Calculations on Na3BS3 in R32 with GGA-PBE yield a compression modulus of 17 GPa.
Calculations on B₄F₁₃Na in P1, #1 with r²SCAN yield a net magnetic moment μ of 0.00 μB per atom.
With HSE, we obtain for CsO₆TeV in C2, #5 a formation energy from the elements of -1.71 eV atom⁻¹.
With r²SCAN, of the electrons alone, we obtain for ReO3-type CaF₆Hf a refractive index n of 1.370 and a refractive index anisotropy (Δn) of 0.000.
Calculations on rock-salt AlN with LDA yield a static dielectric constant ε0 of 17.1. In the lab, AlN (wurtzite, P63mc) shows a static permittivity of 9.14 (quoted from earlier experiment).
With r²SCAN+rVV10, we obtain for Pb3Ta4O13 in R3m a net magnetic moment μ of 0.00 μB per atom.
Calculations on Cs3YF6 in Fm-3m with GGA-PBE yield a net magnetic moment μ of 0.00 μB per atom.
With r²SCAN, we obtain for Lu7P3S6 in P-31m a D_calc of 6.84 g/cm³, an energy relative to competing phases of 13 meV per atom and a cohesive energy of 5.75 eV atom⁻¹.
Calculations on CeI₆Li₂ in P-31m, #162 with the Bethe-Salpeter equation (on r²SCAN's bands) yield a total oscillator strength of the lowest bright exciton of 0.31 per nm³, a ΔEST of 20.0 meV, a BSE binding energy of the lowest singlet exciton of 0.762 eV and a splitting between the lowest singlet and the lowest bright exciton of 225 meV.
Calculations on Li2Sc5Ag in P-6m2 with GGA-PBE yield a mean atomic volume of 22.6 Å³ per atom.
Calculations on K₃O₂PS₂ in Cmc2₁, #36 with r²SCAN+rVV10 yield a D_calc of 2.19 g/cm³, an energy relative to competing phases of 65 meV per atom and a cohesive energy of 4.04 eV atom⁻¹.
With r²SCAN+rVV10, we obtain for Cl₃Mn in C2/m, #12 a net magnetic moment μ of 0.00 μB per atom.